formula & space group & system & method & remark & result & observed \\
\hline
CrO$_3$Ti & P$\bar{1}$ & - & r2SCAN+U & - & formation energy per atom -2.8 eV/atom & - \\
Cr$_3$KO$_8$ & C2/m & - & r2SCAN+U & - & bulk elastic modulus 34 GPa & - \\
Sr2IrPt3Ge4 & C222 & La substituting for Sr, 1 in 6 & rMS-RPBEl & - & average DOS within approximately ±0.4 eV of the Fermi level 0.453 states/eV per atom & - \\
Br$_2$CrFeO$_2$ & Pmm2 & - & r2SCAN+U+rVV10 & - & Cr–O nearest-neighbor distance 1.97 angstrom; Fe–O nearest-neighbor distance 1.98 angstrom; Cr–Br nearest-neighbor distance 2.48 angstrom; Fe–Br nearest-neighbor distance 2.52 angstrom & - \\
Sc$_5$Si$_2$Te$_2$ & Cmce & - & DFT (r2SCAN) & - & density 4.61 g cm⁻³; decomposition energy (negative if stable) 1 meV per atom; E$_{coh}$ per atom 4.84 eV/atom; total density of states (TDOS) at E$_F$ 0.61 per eV per atom & - \\
Ca$_5$SnZn$_2$ & I4/mcm & - & DFT (r2SCAN) & - & net magnetization 0.0 μB/atom & - \\
AsBa$_4$OTe & Cmcm & - & r2SCAN+rVV10 & - & DOS at the Fermi level 0.58 per eV per atom & - \\
Co$_2$In$_4$Sc$_3$ & P$\bar{6}$ & - & DFT (LDA) & - & average DOS within approximately ±0.4 eV of the Fermi level 0.648 states/eV per atom; spin polarisation near the Fermi level -10.96 %; largest atomic spin magnetic moment 0.475 Bohr magnetons & - \\
ordered CsNa$_{0.5}$Li$_{0.5}$ZnSe$_2$ & C222 & - & LC-ωPBE & without LO-TO splitting & maximum zone-center phonon frequency (no LO-TO splitting) 411 cm-1 & - \\
Cu2InAlS4 & I-42m & - & HSE12s & - & theoretical bandgap energy 2.1 eV & - \\
crystalline W3AlN4 on amorphous Al2O3 & - & - & DFT (r2SCAN) & a learned potential made the glass & vacuum work function of the separated metal slab 4.315 eV; unrelaxed W$_{sep}$ 1.857 J m-2 & - \\
wurtzite BeO & - & uniaxial [11$\bar{2}$0] strain of -1% & DFT (r2SCAN) & - & average volume per atom 7 A^3/atom & unstrained BeO (P63mc): volume = 6.90 Å³/atom (diffraction) \\